Experimentally, GeS (Pnma) has a smallest direct gap of 1.7 eV (single crystal, 20 K, photoreflectance). Within GW (G0W0 from PBE), GeS (R3m) (remark: doubtful: the step to a band edge, which was taken from another method's bands, may not hold here) is found to have a theoretical smallest direct gap of 0.265 eV. As measured, SnO2 (P42/mnm) has a band gap of 3.6 eV (tetragonal). Within HSE06, rutile SnO2 (P42/mnm) (started as Pnnm) is found to have a theoretical smallest direct gap of 2.728 eV. When Al0.75Ga0.25N (alloy, wurtzite, P63mc) is measured, the band gap is 5.25 eV (film, 300 K, deep-UV photoluminescence). Within HSE06+D3(BJ)-ATM, Al$_{3}$GaN$_{4}$ (Pm) (+2.4% shear strain between [100] and [010]) is found to have a theoretical smallest direct gap of 4.856 eV. In the lab, BaS3 (P-421m) shows an optical gap of 2.6 eV (give or take 0.1, at room temperature, from a Tauc plot of transmittance, on a polycrystalline film). BaS$_{3}$ (P-42$_{1}$m) was studied in SCAN, where its theoretical smallest direct gap equals 1.786 eV. Within GW (G0W0 from PBE), Bi$_{2}$YO$_{4}$Cl (P4/mmm) is found to have a theoretical smallest direct gap of 2.312 eV. Experiment gives Nb2O5 (orthorhombic, Pbam) a band gap of 3.5 eV. Nb$_{2}$O$_{5}$ (Pmmn) was studied in HSE06@PBE, where its theoretical smallest direct gap equals 4.888 eV. Measurements on RbH (Fm-3m) find an optical gap of 4.91 eV (at an unstated temperature, by optical transmission). Within GW (G0W0 from PBE), rock-salt RbH (Fm-3m) is found to have a theoretical smallest direct gap of 5.216 eV. GaScN$_{2}$ (R-3m) (+1% biaxial strain in the (0001) plane, other dimensions held) was studied in RPBE, where its theoretical smallest direct gap equals 2.303 eV.